DFT results

When antifluorite Na2Se [Fm-3m] (-3% uniaxial strain along [001]) is calculated with PET-OMAD-S (machine-learned potential), the average volume per atom is 26 Å³ per atom. When unstrained Na2Se (Fm-3m) is measured, the volume is 26.31 Å³/atom (diffraction). When Be2Al2S5 [C2/c, no. 15] is calculated with r²SCAN+rVV10, the average volume per atom is 16 Å³ per atom.